Crystal	Symmetry	Functional	Result	measured
triclinic MgCrP2O7	P-1	r²SCAN + spin-orbit coupling	magnetic anisotropy constant 0.53 MJ/m³; magnetic anisotropy energy 0.40 meV per magnetic atom; magnetic anisotropy field 3.5 T; magnetic hardness parameter 2.13; bound on the energy product 29 kJ/m³; spin magnetisation 0.38 T	-
monoclinic VSiO3	C2/c	r²SCAN + spin-orbit coupling	magnetic anisotropy constant 0.031 MJ/m³; magnetic anisotropy energy 0.010 meV per magnetic atom	-
orthorhombic MnTh2N3	Immm	r²SCAN + spin-orbit coupling	magnetic anisotropy constant 1.51 MJ/m³; magnetic anisotropy energy 0.82 meV per magnetic atom	-
orthorhombic Sr2Ni2GeN	Immm	r²SCAN + spin-orbit coupling	magnetic anisotropy constant 0.15 MJ/m³; magnetic anisotropy energy 0.055 meV per magnetic atom; spin magnetisation 0.10 T	-
MnPd2Cu	P4/mmm	r²SCAN + spin-orbit coupling	magnetic anisotropy constant -0.29 MJ/m³; magnetic anisotropy energy -0.10 meV per magnetic atom; spin magnetisation 0.94 T	-
triclinic Fe3F8·2H2O	P-1	r²SCAN + spin-orbit coupling	magnetic anisotropy constant 0.55 MJ/m³; magnetic anisotropy energy 0.21 meV per magnetic atom; magnetic anisotropy field 5.2 T; magnetic hardness parameter 3.12; bound on the energy product 14 kJ/m³; spin magnetisation 0.27 T	-
trigonal RbCr(SO4)2	P-3	r²SCAN + spin-orbit coupling	magnetic anisotropy constant -0.0047 MJ/m³; magnetic anisotropy energy -0.0049 meV per magnetic atom; spin magnetisation 0.21 T	saturation moment per atom 0.25 μB (powder, 1.8 K, magnetisation against field)
tetragonal Cr2CoIr9	P4/mmm	r²SCAN + spin-orbit coupling	magnetic anisotropy constant -6.70 MJ/m³; magnetic anisotropy energy -2.3 meV per magnetic atom	-
orthorhombic Pd14CuAl	Amm2	r²SCAN + spin-orbit coupling	magnetic anisotropy constant 0.20 MJ/m³; magnetic anisotropy energy 0.024 meV per magnetic atom; spin magnetisation 0.16 T	-